{"compound": "rhombohedral TiBaO3", "experimental value": "highest zone-centre phonon = 522 cm⁻¹ (single crystal, Raman scattering)", "method": "r2SCANh", "remark": "without LO-TO splitting", "maximum zone-center phonon frequency (no LO-TO splitting) [1/cm]": 552}
{"compound": "YFe2Ga2C", "space_group": "P4/mmm", "system": "+3% biaxial strain in the (001) plane", "method": "PET-OMat-S (machine-learned potential)", "remark": "without LO-TO splitting", "maximum zone-center phonon frequency (no LO-TO splitting) [1/cm]": 418}
{"compound": "trigonal SnTi2Al2Si2O13", "space_group": "P312", "method": "DFT (r2SCAN)", "remark": "without LO-TO splitting", "maximum zone-center phonon frequency (no LO-TO splitting) [1/cm]": 1225}
{"compound": "rhombohedral Al4Pt2Ti", "space_group": "R-3m", "method": "SevenNet-l3i5 (machine-learned potential)", "remark": "without LO-TO splitting", "maximum zone-center phonon frequency (no LO-TO splitting) [1/cm]": 371}
{"compound": "orthorhombic PdV2Si2", "space_group": "Immm", "method": "HSE03", "remark": "without LO-TO splitting", "maximum zone-center phonon frequency (no LO-TO splitting) [1/cm]": 501}
{"compound": "monoclinic Se2F", "space_group": "C2/m", "method": "SevenNet-l3i5+D3(BJ) (machine-learned potential)", "remark": "without LO-TO splitting", "maximum zone-center phonon frequency (no LO-TO splitting) [1/cm]": 317}
{"compound": "orthorhombic Bi2PbCa4O2", "space_group": "Pmm2", "method": "SevenNet-0+D3(BJ) (machine-learned potential)", "remark": "without LO-TO splitting", "maximum zone-center phonon frequency (no LO-TO splitting) [1/cm]": 370}
{"compound": "rhombohedral TaBaP2", "space_group": "R-3m", "method": "rev-vdW-DF2", "remark": "without LO-TO splitting", "maximum zone-center phonon frequency (no LO-TO splitting) [1/cm]": 341}